Computed values

| Formula | Space group | Case | Theory | Remark | Result | lab value |
|---|---|---|---|---|---|---|
| HfNbN<sub>2</sub> | P-6m2 | - | SevenNet-0 (machine-learned potential) | without LO-TO splitting | highest-frequency Γ mode without LO–TO splitting 619 cm⁻¹ | - |
| BiScMoO6 | Pca21 | - | DFT-r2SCAN | - | formation energy from the elements -2.40 eV per atom | - |
| SmNbO4 | C2/c | - | DFT-r2SCAN | - | crystallographic density D<sub>x</sub> 6.57 g/cc; energy relative to competing phases -126 meV atom⁻¹ | - |
| Al<sub>3</sub>PSb<sub>2</sub> | I-4m2 | - | PET-MAD-S 1.6+D3(BJ) (machine-learned potential) | - | mean atomic volume 25.9 A^3/atom | - |
| inverse perovskite Lu<sub>3</sub>InN | - | - | DFT-PBEsol | - | crystallographic density D<sub>x</sub> 11.02 g/cc; electronic DOS g(E<sub>F</sub>) 0.36 per eV per atom | - |
| B2 AgCd | - | at 1.5 GPa | DFT-PBEsol | - | DOS near E<sub>F</sub> (about ±0.2 eV) 0.247 states/eV per atom; average band velocity magnitude at E<sub>F</sub> 14.66 10⁵ m/s; isotropically averaged Drude plasma energy 9.304 eV; product of resistivity and electron mean free path, averaged over directions 8.782 10⁻¹⁶ Ω m² | - |
| ZrBr | R-3m | - | r2SCAN+rVV10 | - | exfoliation energy normalised by in-plane area 17.4 meV Å⁻²; monolayer ionization potential 3.51 eV; net magnetic moment per unit area of a freestanding monolayer 0 μB per nm²; computed bulk-to-monolayer band-gap widening 0.00 eV; vacuum level difference across the freestanding monolayer 0.00 eV | - |
| SrTa<sub>2</sub>Cl<sub>12</sub> | I-42d | - | DFT-HSE06 | - | computed minimum vertical gap between the valence and conduction bands 4.06 eV; computed fundamental gap including spin–orbit effects 3.96 eV | - |
| MgO (magnesium monoxide) | F-43m | - | rigid-ion Morse (force field) | - | mean atomic volume 12.1 A^3/atom | MgO (Fm-3m): volume 9.35 Å³/atom (300 K, diffraction) |
| BeZnS2 | P-4m2 | +1% uniaxial strain along [100] | DFT-PBE | - | hole conductivity effective mass (directional harmonic mean) 0.451 m_0; strain-induced change in total energy 0.599 meV atom⁻¹; uniaxial stress (+ tensile, − compressive) 1.176 GPa | - |
| BiGeTaO<sub>6</sub> | C2 | - | r2SCAN+rVV10 | - | crystallographic density D<sub>x</sub> 8.83 g/cc; energy relative to competing phases 51 meV atom⁻¹; cohesive energy per atom 5.79 eV per atom | - |
| Sr3PbTe4 | Pm-3m | - | WC | - | electron effective mass m* 0.14 m_0 | - |
| W<sub>2</sub>MoReS<sub>8</sub> | P3m1 | -1.2% uniaxial strain along [11-20] | PBE+D3(BJ) | - | average transverse strain 0.204 % | - |
| LiAl2 | Fd-3m | - | DFT-r2SCAN | - | flat-surface absorptance averaged over the solar spectrum 25 %; plasmonic quality factor −ε<sub>1</sub>/ε<sub>2</sub> at 250 nm 1.81; reflectance at 250 nm 70 %; visible light transmittance of a film 10 nm thick 23 %; ΔR between polarizations at 250 nm 0 points | - |
| Li5N2 | I41/amd | - | DFT-r2SCAN | - | highest magnetic moment on any atom 0.38 μ_B; magnetisation μ<sub>0M</sub> 0.15 T; absolute value of the spin polarization at E<sub>F</sub> 100 %; energetic preference for ferromagnetism over the lowest-lying alternative ordering 28 meV per magnetic atom | - |
| MgB<sub>2</sub>O<sub>4</sub> (magnesium metaborate) | P2<sub>1</sub>/c | - | TASK | - | computed TASK lowest direct band gap minus fundamental band gap 0.33 eV | - |
| CoNi2Si6 | Immm | (001) surface, 5.7 Å film | DFT-r2SCAN | - | DOS near E<sub>F</sub> (about ±0.2 eV) 0.465 states/eV per atom | - |
| W2SSe3 | P3m1 | Te substituting for S, 1 in 4 | PBE+D3(BJ) | - | energy of substitution 1.32 eV | - |
| Ba<sub>8</sub>Pt<sub>3</sub> | R-3 | - | DFT-r2SCAN | - | crystallographic density D<sub>x</sub> 5.61 g/cc; energy relative to competing phases 77 meV atom⁻¹; cohesive energy per atom 3.57 eV per atom; electronic DOS g(E<sub>F</sub>) 0.71 per eV per atom | - |
| half-Heusler MgCuBi | - | - | DFT-r2SCAN | - | crystallographic density D<sub>x</sub> 7.66 g/cc; energy relative to competing phases 29 meV atom⁻¹; cohesive energy per atom 2.78 eV per atom; electronic DOS g(E<sub>F</sub>) 0.15 per eV per atom | - |
| CuSbF6 | R-3 | - | DFT-r2SCAN | - | formation energy from the elements -2.18 eV per atom | - |
| In<sub>2</sub>GaP<sub>2</sub>As | I-4m2 | - | DFT-PBEsol | - | lowest optical phonon frequency at Γ (imaginary shown as negative) 53.67 cm⁻¹; Tr(κ<sub>L</sub>)/3 at 300 K 18.56 W/m-K; κ<sub>L</sub> (⊥ c, 300 K) 21.49 W/m-K; orientation-averaged phonon thermal conductivity at 300 K for isotopically pure material 18.73 W/m-K | - |
| AlOCl (aluminum chloride oxide) | Pmmn | - | DD-r2SCANH | - | energy by which the lowest direct gap exceeds the band gap with the DD-r2SCANH functional 0.16 eV | - |
| Na<sub>2</sub>Pd<sub>3</sub>O<sub>4</sub> | Immm | - | DFT-r2SCAN | - | electron effective mass m* 2.14 m_0 | - |